DFT results

- HfTe5 (Cmcm): r²SCAN+rVV10 volume 33.6 Å³ per atom; vs experimental value: volume = 32.95 Å³/atom (diffraction)
- AgCaAs (P-62m): DFT (LDA) energy relative to the P63mc structure -42.60 meV/atom
- Pt6NiBa2P (R-3m): DFT-r2SCAN field gradient Vzz (Ba) -6.87 ×10²¹ V/m², field gradient's asymmetry (Ba) 0.00, quadrupole coupling size (Ba) 39.2 MHz, highest NQR line (Ba) 19.6 MHz, field gradient Vzz (Ni) -0.32 ×10²¹ V/m², field gradient's asymmetry (Ni) 0.00
- Na3Tb2ScTe6 (C2/m): DFT-HSE06 (remark: 4f levels left out) calculated least direct gap 2.34 eV, calculated band gap with spin-orbit coupling 1.33 eV, calculated least direct gap with spin-orbit coupling 2.05 eV
- Hg3Cd5S8 (P3m1), P3m1 chemical order, 38% hetero-pairs: PET-OMat-S (machine-learned potential) volume 26.5 Å³ per atom
- V6CrPt (Amm2): DFT-r2SCAN nearest neighbours (V–Cr) 2.50 Å, nearest neighbours (V–V) 2.53 Å, nearest neighbours (V–Pt) 2.62 Å
- zinc-blende GaAs (F-43m), B on Ga's site next to interstitial H: DFT-HSE06 binding energy (positive if they attract) (B_Ga(0) + H_i(+1) → B_Ga–H_i(+1)) 0.18 eV, binding energy (positive if they attract) (B_Ga(0) + H_i(+1) + e⁻ → B_Ga–H_i(0)) 1.10 eV, binding energy (positive if they attract) (B_Ga(0) + H_i(-1) → B_Ga–H_i(-1)) 1.02 eV
- IrAs3 (Im-3): DFT-r2SCAN volume 19.3 Å³ per atom; vs experimental value: volume = 18.97 Å³/atom (diffraction)
- δ-MoN (P6_3mc): MS2 bulk modulus 360 GPa; vs experimental value: bulk modulus = 345 GPa (powder, synchrotron X-ray diffraction in a diamond anvil cell)
- PtF4 (Fdd2): r²SCAN + SOC (remark: The undoped crystal's own electrons and holes change the coefficient by 10 μV/K or more up to 10¹⁸ per cm³ at 900 K, and the second set's often at heavier doping and lower temperature too. Those values hang on the gap, and on giving electrons and holes the same relaxation time. r2SCAN usually makes a gap too narrow. HSE06 gives these bands a gap of 3.33 eV; The holes are so heavy that they may hop rather than move in bands, which the calculation assumes) undoped conductivity over relaxation time (900 K) 0.00031 ×10¹⁸ per Ω m s
- MgPd3Au4 (C222): DFT-r2SCAN states at the Fermi level per eV per atom of its element (Pd 4d) 0.33, states at the Fermi level per eV per atom of its element (Au 5d) 0.10
- Lu4Sr3O9 (R32), electron carriers: HSE06 + SOC highest power factor over relaxation time (300 K) 2.7 ×10¹⁰ W/(m K² s), highest power factor over relaxation time (600 K) 7.2 ×10¹⁰ W/(m K² s), highest power factor over relaxation time (900 K) 12 ×10¹⁰ W/(m K² s)
- scheelite-type MoBaO4, Y_Ba: r²SCAN with HSE06 band edges (remark: further charges may be stable) emission width at 300 K (hole capture at charge 0) 0.70 eV
- CuCaSr3 (Pm-3m): DFT-r2SCAN volume 45.1 Å³ per atom
- C10H13AgO2S2 (P-1): r²SCAN+rVV10 electrons per atom (filled shells, Ag 4d) 9.9, band centre from the valence band top (filled shells, Ag 4d) -2.50 eV, electrons per atom (filled shells, H 1s) 0.7, band centre from the valence band top (filled shells, H 1s) -6.24 eV, electrons per atom (filled shells, C 2p) 2.9, band centre from the valence band top (filled shells, C 2p) -5.58 eV
- IrCaAs (I4_1md): DFT-r2SCAN field gradient Vzz (Ca) 1.42 ×10²¹ V/m², field gradient's asymmetry (Ca) 0.82, quadrupole coupling size (Ca) 1.40 MHz, highest NQR line (Ca) 0.278 MHz, field gradient Vzz (As) 5.93 ×10²¹ V/m², field gradient's asymmetry (As) 0.69
- CuKS (Pnma), F_S: r²SCAN+rVV10 with HSE06 band edges zero phonon line (hole capture at charge 0) 1.56 eV, relaxation energy (hole capture at charge 0) 0.88 eV, mean phonon energy (hole capture at charge 0) 20 meV, lower bound on the Huang Rhys factor (hole capture at charge 0) 44.6, classical barrier to nonradiative capture (hole capture at charge 0) 0.13 eV, emission peak if radiative (hole capture at charge 0) 0.68 eV
- Al2CaSe4 (I422): r²SCAN+rVV10 shifted to the HSE06 gap refractive index at long wavelengths 2.37, electronic permittivity 5.62, refractive index at 589 nm 2.49, birefringence at long wavelengths 0.108, birefringence at 589 nm 0.127, Abbe number 16
- C8H4N2 (Pmn2_1): DFT-HSE06 calculated band gap 4.29 eV
- C-Si glass (45 at.% Si, balance C, 2.660 g/cm3): r²SCAN+rVV10 (remark: a learned potential made the glass) Young's modulus 268.925 GPa, mean bond length 1.904 Å, formation energy 0.268 eV/atom, pressure -12.575 GPa
- Ca2In4SO7 (R3m): SevenNet-0+D3(BJ) (machine-learned potential) shear modulus (Hill average) 21.91 GPa, Young's modulus (Hill average) 61.21 GPa, highest zone-centre vibration of the computed cell 536.4 cm⁻¹, energy of mixing from CaIn2O4 and CaIn2S4 in the Fd-3m structure 39.75 meV/atom, Poisson's ratio (Hill average) 0.397, longitudinal speed of sound in a polycrystal 4.901 km/s
- Be2B3N7 (P-62m): r²SCAN+rVV10 density 2.31 g/cm³, energy above competing phases 202 meV/atom, cohesive energy 5.88 eV/atom
- CdPb4STe4 (R3m): DFT-HSE06 calculated smallest direct gap 1.009 eV, hole mass (harmonic mean over directions) 0.200 m_e
- Fm-3m Xe(110) on Pn-3m Cu2O(110): r²SCAN+rVV10 with HSE06 band edges valence offset (film less substrate) -4.28 eV, conduction offset (film less substrate) 0.74 eV